Computed values

Task: estimate the DFT-r2SCAN result for the (110) surface of yttrium boride (YB$_{12}$) (space group Fm$\bar{3}$m).
Answer: work function Φ 3.58 eV
In the lab, YB12 (Fm-3m) shows a work function of 4.59 eV (298 K).

Task: estimate the DFT-r2SCAN result for the (001) surface of indium selenide (InSe) (space group I4/mmm) (outermost layer In, subsurface Se).
Answer: work function Φ 4.23 eV
As measured, InSe (R3m) has a work function of 4.5 eV ((001) face, XPS secondary-electron cutoff).

Task: estimate the AM05 result for the (11$\bar{2}$0) surface of Ni-Au-Cu-Sn compound Ni$_{2}$Au$_{3}$CuSn$_{6}$ (space group P$\bar{3}$1m) (thickness t = 10.7 Å).
Answer: work function Φ 4.16 eV

Q: What does DFT-r2SCAN give for the (101) surface of lithium nickel phosphide (LiNi$_{2}$P$_{2}$) (space group I4/mmm) (treated as non-magnetic)?
A: The work function Φ is 3.71 eV.